First-principles data

| Compound | Space group | Case | Theory | Volume [Å³/atom] | expt. |
|---|---|---|---|---|---|
| monoclinic AgAlWO5 | Cc, No. 9 | - | DFT (r2SCAN) | 13 | - |
| tetragonal CaNiC2 | P4/mmm, No. 123 | - | DFT (r2SCAN) | 16 | - |
| monoclinic TlAsTe2 | Cc, No. 9 | - | DFT (r2SCAN) | 35 | - |
| orthorhombic RbLuF4 | Cmcm, No. 63 | - | PBE0 | 21 | - |
| B1 ScAs | - | (001) plane strained biaxially by -2.4% | DFT (r2SCAN) | 20 | unstrained ScAs (Fm-3m): volume 20.39 Å³/atom (diffraction) |
| tetragonal Mo5Sb4 | I4/m, No. 87 | - | DFT (r2SCAN) | 20 | - |
| Al2PAs | R-3m | - | GFN1-xTB (tight binding) | 17 | - |
| rhombohedral ZnTi(BO3)2 | R-3, No. 148 | - | DFT (r2SCAN) | 9 | - |
| InGa2PAs2 | I-4m2 | - | DFT-PBEsol | 23 | - |
| monoclinic Hg4CdO4 | C2/m, No. 12 | - | r²SCAN+rVV10 | 17 | - |
| NaNbO2(OH)2 | Pc | - | DFT (r2SCAN) | 10 | - |
| orthorhombic SrThF6 | Cmmm, No. 65 | - | DFT (r2SCAN) | 14 | - |
| monoclinic RuCoSi2 | P21, No. 4 | - | PET-OMat-S (machine-learned potential) | 12 | - |
| orthorhombic KVO3 | Cmcm, No. 63 | - | r²SCAN+U | 18 | KVO3 (Pbcm): volume 15.87 Å³/atom (diffraction) |
| monoclinic Co2(AsO4)(OH) | Cc, No. 9 | - | r²SCAN+U | 11 | Co2(AsO4)(OH) (Pnnm): volume 11.88 Å³/atom (293 K, diffraction) |
| hexagonal BOI | P63/m, No. 176 | - | DFT-PBE | 33 | - |